With r2SCAN+rVV10, we obtain for ordered K0.5Na0.5Cu3S2 [Cm] an atomic volume of 17 A^3/atom. With HSEsol, we obtain for Al5Bi3Se3 [Pmm2] a calculated band gap E_g of 0.5 eV. Calculations on the junction between InP and Ga0.375In0.625As, (001) orientation, at the in-plane lattice constant of InP with HSE06 + SOC yield a conduction band lineup (second layer measured from the first layer) of -0.377 eV, a valence band lineup (first layer measured from the second layer) of -0.472 eV, a calculated energy gap of the first layer of 1.38 eV and a calculated energy gap of the second layer of 0.536 eV. Calculations on CoPt12In3 [P4/mmm] with r²SCAN yield an unsigned on-site spin magnetic moment (Co, w/ SOC) of 2.36 μ_B and a total spin magnetic moment with spin-orbit coupling of 3.24 μB per formula unit. Calculations on SrSc2O [R-3m] with r²SCAN yield a ΔE_f of -1.3 eV atom⁻¹. With r2SCAN+D3(BJ)-ATM, we obtain for C2H6Cd [P2_1/c] an average electron effective mass of 0.94 mₑ. With r²SCAN, we obtain for CaRu2 [Fd-3m] an atomic volume of 18 A^3/atom. With vdW-DF3-opt1, we obtain for TiMo5Ir2 [P-4m2] an average DOS within approximately ±0.2 eV of the Fermi level of 1.039 states/eV per atom. Calculations on holes in the valence band of Sr3MgSb2O9 [P-3m1] with HSE06 + SOC yield a thermoelectric power (TEP) at 600 K with doping of 1e+18 per cubic centimetre of 788 μV K⁻¹, a thermoelectric power (TEP) at 600 K with doping of 1e+19 per cubic centimetre of 590 μV K⁻¹, a thermoelectric power (TEP) at 600 K with doping of 1e+20 per cubic centimetre of 392 μV K⁻¹ and a thermoelectric power (TEP) at 600 K with doping of 1e+21 per cubic centimetre of 199 μV K⁻¹. Calculations on a chlorine-for-oxygen substitution in ZnSeO3 [Pnma] (8d site (0.19, 0.08, 0.37), growth conditions most favorable to the defect) with r2SCAN with HSE06 band edges yield a formation energy in the +1 charge state with the Fermi level at the valence band maximum of -0.02 eV, a formation energy in the 0 charge state with the Fermi level at the valence band maximum of 3.00 eV and a formation energy in the -1 charge state with the Fermi level at the valence band maximum of 6.81 eV. With rVV10, we obtain for orthorhombic CuTe (under biaxial strain of +1.5% in the (001) plane) an atomic volume of 24 A^3/atom. In the lab, unstrained CuTe (Pmmn) shows a volume of 21.37 Å³/atom (diffraction). With r2SCAN + SOC, we obtain for holes in SrSiF6 [R-3m] a thermoelectric power (TEP) at 900 K with doping of 1e+18 per cubic centimetre of 783 μV K⁻¹, a thermoelectric power (TEP) at 900 K with doping of 1e+19 per cubic centimetre of 584 μV K⁻¹, a thermoelectric power (TEP) at 900 K with doping of 1e+20 per cubic centimetre of 387 μV K⁻¹ and a thermoelectric power (TEP) at 900 K with doping of 1e+21 per cubic centimetre of 195 μV K⁻¹. Calculations on NaCuCo2O4 [P-3m1] (temperature: 300, mass of: Na, mass: 63.5) with Boltzmann equation in PET-MAD, on a structure that the potential relaxed and DFT didn't, with Na's mass set to 63.5 yield a direction-averaged lattice thermal conductivity κ_lat at 300 K from the phonon BTE with a machine learning potential and one element's atomic mass altered of 41.85 W m-1 K-1, a κ_L along the highest-κ_L direction with one element's mass modified (BTE, MLIP, 300 K) of 55.18 W m-1 K-1, a lowest directional κ_L at 300 K from the phonon Boltzmann transport equation using a machine-learning interatomic potential, with one element's mass modified of 15.19 W m-1 K-1, a κ_lat anisotropy (max/min) at 300 K from the phonon BTE using an ML potential, with mass substitution on one element of 3.63, a directionally averaged lattice thermal conductivity of the isotopically pure crystal at 300 K from the Boltzmann transport equation using a machine-learned interatomic potential, with a modified mass for one element of 42.56 W m-1 K-1 and an average fractional linewidth Γ/ω at T = 300 K from the ML-potential phonon BTE with a fictitious mass for one atomic species of 0.73 %. With r2SCAN+rVV10 shifted to the HSE06 gap, we obtain for SrPbBr4 [C2/m] a refractive index extrapolated to infinite wavelength of 1.96, an optical permittivity ε_opt of 3.86, a refractive index n (λ = 589 nm) of 2.03, a Δn (long-wavelength limit) of 0.079, an optical anisotropy Δn (589 nm) of 0.090 and an Abbe value of 20. With r2SCAN+rVV10, we obtain for Cu2HgSiTe3S [Cm] (calculated at 300 K) a lattice thermal conductivity along the a axis of 1.4 W m-1 K-1, a phonon thermal conductivity along b of 1.3 W m-1 K-1 and a lattice thermal conductivity along [001] of 1.2 W m-1 K-1. With PBEsol, we obtain for MgCuAs [P6_3/mmc] a lowest zone-center optical phonon frequency (negative if imaginary) of -87.10 cm-1.